Values from experiment

| formula | cell volume V [Å³], measured |
|---|---|
| ThNi5 (D2d, P6/mmm, 6 atoms per cell) | 84.57 |
| C6H4BrF2N (P-1, 28 atoms per cell, 106 K, diffraction) | 337.7 |
| TaPt3 (P21/m, 16 atoms per cell, diffraction) | 245.6 |
| Rb2O (fluorite, Fm-3m, 12 atoms per cell, X-ray diffraction) | 306.2 |
| K2VO2F3 (Pnma, 32 atoms per cell, diffraction) | 475 |
| LaS (NaCl type, Fm-3m, Z = 4) | 199.4 |
| LiClO4 (Pnma, Z = 4, diffraction) | 289.2 |